Computed values

Tm2YbS4 [Pnma] / r2SCAN (remark: 4f moments left out; the magnetic order is undecided) / largest atomic magnetic moment: 0.08 μ_B / saturation magnetization: 0.01 T / modulus of the electron spin polarization P(EF): 83 %
hexagonal iron monostannide / r2SCAN / largest atomic magnetic moment: 2.60 μ_B / saturation magnetization: 0.76 T / modulus of the electron spin polarization P(EF): 7 % / energy change from FM to the most stable non-FM ordering: 12 meV per magnetic atom; vs expt.: ordered moment 1.85 μB (hexagonal kagome (CoSn type), for Fe, 100 K)
Fe5Co3 [Im-3m] / r2SCAN / largest atomic magnetic moment: 2.96 μ_B / saturation magnetization: 2.43 T / modulus of the electron spin polarization P(EF): 9 % / energy change from FM to the most stable non-FM ordering: 218.5 meV per magnetic atom
Cr3B7O13Br [F-43c] / r2SCAN / largest atomic magnetic moment: 3.13 μ_B / saturation magnetization: 0.00 T / energy change from FM to the most stable non-FM ordering: -21 meV per magnetic atom
Ag16Hg8MnSn7Se32 [Cm] / r2SCAN+rVV10 / largest atomic magnetic moment: 3.75 μ_B / saturation magnetization: 0.02 T / modulus of the electron spin polarization P(EF): 74 % / energy change from FM to the most stable non-FM ordering: 18 meV per magnetic atom
Mn2HTeBr [I4mm] / r2SCAN+rVV10 / largest atomic magnetic moment: 3.76 μ_B / saturation magnetization: 0.00 T / energy change from FM to the most stable non-FM ordering: -314.5 meV per magnetic atom
ScMgNi5 [R-3m] / r2SCAN (remark: the magnetic order is undecided) / largest atomic magnetic moment: 0.44 μ_B / modulus of the electron spin polarization P(EF): 39 %
CrNb7Si8O32 [I-42m] / r2SCAN / largest atomic magnetic moment: 3.11 μ_B / saturation magnetization: 0.21 T / modulus of the electron spin polarization P(EF): 100 % / energy change from FM to the most stable non-FM ordering: 4 meV per magnetic atom